| Crystal | Symmetry | Case | Functional | Remark | Result | expt. |
|---|---|---|---|---|---|---|
| intermetallic Fe7Ir | I4/mmm | - | r²SCAN+rVV10 | - | DOS within ~0.2 eV of EF 0.581 states/eV per atom; spin polarization near EF -58.62 %; highest spin moment of any atom 2.942 μ_B | - |
| intermetallic Ti4W5 | P-3m1 | (10-10) biaxial strain, ε = -2% | r²SCAN | - | DOS within ~0.2 eV of EF 1.135 states/eV per atom; energy difference ΔE with respect to the unstrained lattice 12.96 meV atom⁻¹; mean in-plane stress (negative in compression) -6.521 GPa | - |
| intermetallic Ag2ZnGa | I-4m2 | - | PBEsol | - | DOS within ~0.2 eV of EF 0.318 states/eV per atom; average Fermi velocity 8.995 10⁵ m/s; Voigt–Reuss–Hill shear modulus 23.18 GPa; Young's modulus (Voigt–Reuss–Hill average) 64.55 GPa; C11 120.6 GPa; C12 90.02 GPa | - |
| intermetallic Ca3RhCu | P21/m | (100) biaxial strain, ε = +0.8% | PBEsol | doubtful | DOS within ~0.2 eV of EF 0.363 states/eV per atom | - |
| intermetallic RaMn2Bi2 | I4/mmm | - | PBEsol | not the ground state | DOS within ~0.2 eV of EF 0.914 states/eV per atom; spin polarization near EF -45.34 %; highest spin moment of any atom 3.753 μ_B; μ_orb of the most magnetic element 0.089 μ_B | - |
| SrRhSi3 | I4mm | - | rev-vdW-DF2 | - | DOS within ~0.2 eV of EF 0.366 states/eV per atom | - |
| CrIr4 | I4/m | on the lattice of CrCo4 | rMS-RPBEl | - | DOS within ~0.2 eV of EF 0.612 states/eV per atom | - |
| tantalum titanium platinum selenide (TaTiPtSe6) | Cm | under an applied pressure of 2 GPa | r²SCAN+rVV10 | - | DOS within ~0.2 eV of EF 0.509 states/eV per atom | - |
| Lu3SeP2 | Immm | - | LDA | - | DOS within ~0.2 eV of EF 0.230 states/eV per atom | - |
| barium iron oxide (Ba2Fe2O5) | P4/mmm | - | r²SCAN-L | not the ground state | DOS within ~0.2 eV of EF 0.469 states/eV per atom; spin polarization near EF -58.95 %; highest spin moment of any atom 3.494 μ_B | BaFeO2.5 (monoclinic vacancy-ordered perovskite, P21/c): ordered moment = 3.8 μB (for Fe, 300 K, neutron powder diffraction) |
| intermetallic Rh2CuGa | Fm-3m | - | vdW-DF-cx | - | DOS within ~0.2 eV of EF 1.013 states/eV per atom; average Fermi velocity 3.458 10⁵ m/s | - |
| intermetallic CaAg3Ga2 | Cmmm | (001) biaxial strain, ε = -2% | rev-vdW-DF2 | - | DOS within ~0.2 eV of EF 0.332 states/eV per atom; mean in-plane stress (negative in compression) -2.936 GPa | - |
| Sc3Ru2Ni | Cmmm | - | PBEsol | - | DOS within ~0.2 eV of EF 0.455 states/eV per atom; Voigt–Reuss–Hill shear modulus 63.94 GPa; Young's modulus (Voigt–Reuss–Hill average) 167.2 GPa; free-carrier plasma energy averaged over all directions 5.093 eV; mean ρ0 × λ over crystal directions 11.90 10⁻¹⁶ Ω m²; Poisson's ratio (Voigt–Reuss–Hill average) 0.307 | - |
| rock-salt InAs | - | -4.5% strain applied along the [110] axis | LDA | - | DOS within ~0.2 eV of EF 0.547 states/eV per atom; average Fermi velocity 8.432 10⁵ m/s | - |
| Rh2CoAl4 | R-3m | - | r²SCAN+rVV10 | - | DOS within ~0.2 eV of EF 0.537 states/eV per atom | - |
| MoIr3 | P63/mmc | -0.5% biaxial strain in the (0001) plane | MS2 | doubtful: the average over energy may be far from the value at the Fermi level itself, and can even change the other way | DOS within ~0.2 eV of EF 0.576 states/eV per atom | - |
| intermetallic Ag5Al2 | I4/mmm | under an applied pressure of 5 GPa | HSE03 | - | DOS within ~0.2 eV of EF 0.209 states/eV per atom | - |
| V7Co6 | R-3m | (10-11) surface, 4.0 Å film | PBEsol | - | DOS within ~0.2 eV of EF 1.745 states/eV per atom | - |
| intermetallic Fe3Co(100) slab | P4/nmm | d_slab = 5.6 Å | HSE06 | - | DOS within ~0.2 eV of EF 0.295 states/eV per atom; spin polarization near EF -7.17 %; highest spin moment of any atom 3.335 μ_B | - |
| intermetallic NbPd2 | Immm | - | PBEsol | - | DOS within ~0.2 eV of EF 0.616 states/eV per atom; average Fermi velocity 5.554 10⁵ m/s | - |
| palladium silicide (Pd2Si3) | P63/mmc | -1.2% strain applied along the [0001] axis | r²SCAN | - | DOS within ~0.2 eV of EF 0.253 states/eV per atom; energy difference ΔE with respect to the unstrained lattice 1.241 meV atom⁻¹; uniaxial normal stress (compression negative) -2.353 GPa | - |
| BaMgCuAs2 | I-4m2 | (100) surface, 6.3 Å film | r²SCAN | - | DOS within ~0.2 eV of EF 0.373 states/eV per atom | - |
| barium palladium phosphide (BaPd2P4) | I4/mmm | (100) facet, d_slab = 10.2 Å | r²SCAN+rVV10 | - | DOS within ~0.2 eV of EF 0.202 states/eV per atom | - |
| tungsten nitride (W2N) | P63/mmc | - | PBEsol | - | DOS within ~0.2 eV of EF 0.622 states/eV per atom | - |